DFT results

According to DFT-PBEsol, BaSr2NiO4 (C2/c) has a lowest optical phonon at the zone centre (negative if imaginary) of 72.19 cm⁻¹.

According to DFT (r2SCAN), Ti3ZnCo2 (P4/mmm) has a lowest optical phonon at the zone centre (negative if imaginary) of 88.64 cm⁻¹.

According to SevenNet-l3i5 (machine-learned potential), La2Ag2O5 (C2/m) (biaxially strained by -4.5% in the (100) plane) has a lowest optical phonon at the zone centre (negative if imaginary) of 63.56 cm⁻¹.

According to rVV10, Sn2TiS2Se4 (P-3m1) (+3% biaxial strain in (0001), no Poisson relaxation) has a lowest optical phonon at the zone centre (negative if imaginary) of -165.8 cm⁻¹.

According to SevenNet-l3i5 (machine-learned potential), Ba2ZrSnO6 (P4/mmm) has a lowest optical phonon at the zone centre (negative if imaginary) of 79.27 cm⁻¹.

According to MACE-MPA-0 (machine-learned potential), TiWCoCu (Pmmm) (uniaxial [001] strain of -1%) has a lowest optical phonon at the zone centre (negative if imaginary) of 78.88 cm⁻¹.

At the DFT (r2SCAN) level, NbVW2 (P4/mmm) shows a lowest optical phonon at the zone centre (negative if imaginary) of 107.5 cm⁻¹, a resistivity from phonons at 300 K (in the basal plane) of 6.926 μΩ cm, a resistivity from phonons at 300 K (along c) of 7.558 μΩ cm, an electron-phonon coupling constant λ of 0.402 and an electrons' mean free path at 300 K of 10.21 nm.

According to DFT (r2SCAN), Mg2Cd3S5 (R3m) (+1.5% biaxial strain in the (0001) plane) has a lowest optical phonon at the zone centre (negative if imaginary) of 32.63 cm⁻¹, a mean electronic relative permittivity of 4.723, a long-wavelength refractive index (mean over directions) of 2.173 and a birefringence (extraordinary less ordinary index) of -0.035.

At the PET-OMAD-S (machine-learned potential) level, La2ScSnN (P4/mmm) shows a lowest optical phonon at the zone centre (negative if imaginary) of 32.01 cm⁻¹.

According to N12, tetragonal YC2 (I4/mmm) (ε = +2% along [110], all other strain components zero) has a lowest optical phonon at the zone centre (negative if imaginary) of 295.4 cm⁻¹.

At the DFT (r2SCAN) level, LaNbO4 (P2/c) shows a lowest optical phonon at the zone centre (negative if imaginary) of 109.1 cm⁻¹, a mean electronic relative permittivity of 4.556 and a long-wavelength refractive index (mean over directions) of 2.134. As measured, LaNbO4 (C2/c) has a refractive index of 2.2 (at 589 nm, greatest principal value).

At the hybrid DFT (HSE06) level, FeCuB2 (Imm2) (remark: doubtful: a missing or small moment may come from starting with too little spin, or none) shows a lowest optical phonon at the zone centre (negative if imaginary) of 133.2 cm⁻¹.

At the HSEsol level, Nb2VMn (Fm-3m) (remark: doubtful: a missing or small moment may come from starting with too little spin, or none) shows a lowest optical phonon at the zone centre (negative if imaginary) of 233.1 cm⁻¹.

According to DFT-PBEsol, Zn3Si (Pmmm) has a lowest optical phonon at the zone centre (negative if imaginary) of 77.10 cm⁻¹.

According to r2SCAN+D3(BJ), Ge2STe3 (Cm) has a lowest optical phonon at the zone centre (negative if imaginary) of 48.23 cm⁻¹.

According to PET-MAD-S 1.6 (machine-learned potential), Ti4Ta4CrMo (P-1) (-3.6% biaxial strain in (001), no Poisson relaxation) has a lowest optical phonon at the zone centre (negative if imaginary) of 93.56 cm⁻¹.

According to MACE-MPA-0 (machine-learned potential), Pt5SiP (P4/mmm) has a lowest optical phonon at the zone centre (negative if imaginary) of -160.0 cm⁻¹.

According to DFT-PBEsol, wurtzite CdSe (P63mc) has a lowest optical phonon at the zone centre (negative if imaginary) of 29.81 cm⁻¹, a mean lattice thermal conductivity at 300 K of 7.599 W/(m K), a lattice thermal conductivity across the c axis at 300 K of 7.316 W/(m K), a lattice thermal conductivity along the c axis at 300 K of 8.167 W/(m K) and a mean lattice thermal conductivity at 300 K with a single isotope of each element of 7.815 W/(m K). Measurements on it find a thermal conductivity of 7.498 W/(m K) (295 K, photopyroelectric diffusivity and effusivity), a thermal conductivity of 6.2 W/(m K) (hexagonal, point group 6mm, single crystal, in the basal plane, 293 K) and a thermal conductivity of 6.9 W/(m K) (hexagonal, single crystal, along c).

At the DFT-PBEsol level, NbWMo2 (F-43m) shows a lowest optical phonon at the zone centre (negative if imaginary) of 188.6 cm⁻¹, an electron-phonon coupling constant λ of 0.319 and an electrons' mean free path at 300 K of 14.74 nm.

According to SevenNet-l3i5 (machine-learned potential), Ta6C5 (C2/m) (-1% biaxial strain in the (001) plane) has a lowest optical phonon at the zone centre (negative if imaginary) of 90.46 cm⁻¹.

According to rVV10, TiPt2Se3Te3 (P3m1) (with the lattice vectors of HfPt2Se3Te3) has a lowest optical phonon at the zone centre (negative if imaginary) of 21.82 cm⁻¹.

At the DFT (r2SCAN) level, M'-LuTaO4 (P2/c) (+2.4% biaxial strain in the (100) plane) shows a lowest optical phonon at the zone centre (negative if imaginary) of 66.96 cm⁻¹, a mean electronic relative permittivity of 4.357 and a long-wavelength refractive index (mean over directions) of 2.087. In the lab, unstrained LuTaO4 (M'-type fergusonite, P2/a, P2/c) shows an electronic permittivity of 4.18 (ceramic, 300 K, infrared reflectivity fit).

According to HSEsol, ScLa2Y (P4/mmm) has a lowest optical phonon at the zone centre (negative if imaginary) of -34.95 cm⁻¹.

At the DFT (r2SCAN) level, AuGaGeSe4 (I-4) shows a lowest optical phonon at the zone centre (negative if imaginary) of 30.28 cm⁻¹.

At the DFT (r2SCAN) level, Ti6InSn (P-6m2) shows a lowest optical phonon at the zone centre (negative if imaginary) of 97.88 cm⁻¹.

At the PET-MAD-S 1.6+D3(BJ) (machine-learned potential) level, BiSbTe5 (Cm) (ε = -3% along [010], all other strain components zero) shows a lowest optical phonon at the zone centre (negative if imaginary) of 38.62 cm⁻¹.

According to PET-OMAD-S (machine-learned potential), Ag2SiSe3 (Cmc21) has a lowest optical phonon at the zone centre (negative if imaginary) of 24.14 cm⁻¹.

According to DFT-PBEsol, TaAg2 (Cmcm) has a lowest optical phonon at the zone centre (negative if imaginary) of 58.07 cm⁻¹, an electron-phonon coupling constant λ of 0.382 and an electrons' mean free path at 300 K of 4.518 nm.

According to MACE-MPA-0 (machine-learned potential), RhIn2 (Cmc21) has a lowest optical phonon at the zone centre (negative if imaginary) of 34.54 cm⁻¹.

At the DFT (r2SCAN) level, CsRbH2S2 (Pm) shows a lowest optical phonon at the zone centre (negative if imaginary) of 27.32 cm⁻¹.

At the DFT-PBEsol level, InAl3SbAs3 (P3m1) shows a lowest optical phonon at the zone centre (negative if imaginary) of 41.03 cm⁻¹.

According to DFT (r2SCAN), SrCaPt2Mg (Imm2) (with the lattice vectors of SrCaPt2Ga) has a lowest optical phonon at the zone centre (negative if imaginary) of 80.06 cm⁻¹.